Calculated properties

* Ti3NbAl8 (Cm), -1% uniaxial strain along [010]: r2SCAN meta-GGA lattice constant a 7.841 Å, lattice constant b 7.889 Å, lattice constant c 6.396 Å, density 3.988 g/cm³, mean distance to the nearest neighbour 2.716 Å, shortest distance from Ti to its first shell of neighbours 2.712 Å
* C10H10Cl4N2Pt (C2/m), at 3 GPa: r2SCAN+D3(BJ) lattice constant a 9.585 Å, lattice constant b 11.38 Å, lattice constant c 6.607 Å, density 2.970 g/cm³, mean distance to the nearest neighbour 1.319 Å, shortest distance from H to its first shell of neighbours 1.029 Å; vs observed: C10H10Cl4N2Pt (C2/m): b = 11.695 Å (single crystal, 173 K, single-crystal X-ray diffraction, on the paper's own axes)
* Rb2Zn3(SeO3)4 (P21/c): PBE+D3 lattice constant a 14.240 Å, lattice constant b 7.079 Å, lattice constant c 14.701 Å, cell angle β 93.89 degrees
* ordered RbAu3Sn0.5Si0.5 (R3m): r2SCAN meta-GGA lattice constant a 6.965 Å, lattice constant c 18.31 Å, density 9.710 g/cm³, mean distance to the nearest neighbour 2.714 Å
* LaPdAuSn2 (P4/nmm): r2SCAN meta-GGA lattice constant a 4.662 Å, lattice constant c 10.79 Å
* Si (Ia-3), Zn substituting for Si, 1 in 64: r2SCAN meta-GGA lattice constant a 6.642 Å, mean distance from the doped site to its 4 nearest neighbours 2.476 Å, change in volume per atom -0.215 %
* Ba4Rh2AgAuN2 (I4/mmm): r2SCAN meta-GGA lattice constant a 8.122 Å, lattice constant c 7.608 Å, density 7.199 g/cm³, mean distance to the nearest neighbour 2.598 Å
* marcasite-type RuSb2: vdW-DF3-opt2 lattice constant a 5.989 Å, lattice constant b 6.720 Å, lattice constant c 3.210 Å; vs observed: a = 5.951, b = 6.674, c = 3.179 Å (diffraction, on the paper's own axes)
* UCo4Sn (F-43m): DFT (PBEsol) lattice constant a 6.859 Å, density 12.20 g/cm³, mean distance to the nearest neighbour 2.542 Å, mean distance from Co to its 6 nearest neighbours 2.425 Å
* Sr2YNbO6 (P21/c), at 8 GPa: r2SCAN meta-GGA lattice constant a 5.722 Å, lattice constant b 5.793 Å, lattice constant c 9.916 Å, density 5.593 g/cm³, mean distance to the nearest neighbour 2.098 Å, mean distance from the Nb site to its 6 nearest neighbours 1.980 Å
* Ni2CuIn2 (P-3m1), +1.5% biaxial strain in the (0001) plane: r2SCAN meta-GGA lattice constant a 4.212 Å, lattice constant c 5.247 Å, density 8.459 g/cm³, mean distance to the nearest neighbour 2.527 Å, shortest distance from Cu to its first shell of neighbours 2.545 Å, longest distance from Cu to its first shell of neighbours 2.545 Å
* Li2BiSbTe4 (P2/m): r2SCAN meta-GGA lattice constant a 7.538 Å, lattice constant b 4.365 Å, lattice constant c 7.557 Å
* pyrite-type MnSe2: r2SCAN meta-GGA lattice constant a 6.407 Å; vs observed: a = 6.43 Å (cubic)
* Sc3In2AlN6 (P2/m): r2SCAN meta-GGA lattice constant a 5.515 Å, lattice constant b 3.160 Å, lattice constant c 7.784 Å, β of the conventional cell 90.32 °
* orthorhombic EuMnO3: DFT (PBE) lattice constant a 5.462 Å, lattice constant b 7.672 Å, lattice constant c 5.425 Å; vs observed: a = 5.866, b = 7.448, c = 5.34 Å (diffraction, on the paper's own axes)
* Pt2Cu3Al2 (R3m): r2SCAN meta-GGA lattice constant a 2.767 Å, lattice constant c 43.36 Å, density 11.00 g/cm³, mean distance to the nearest neighbour 2.583 Å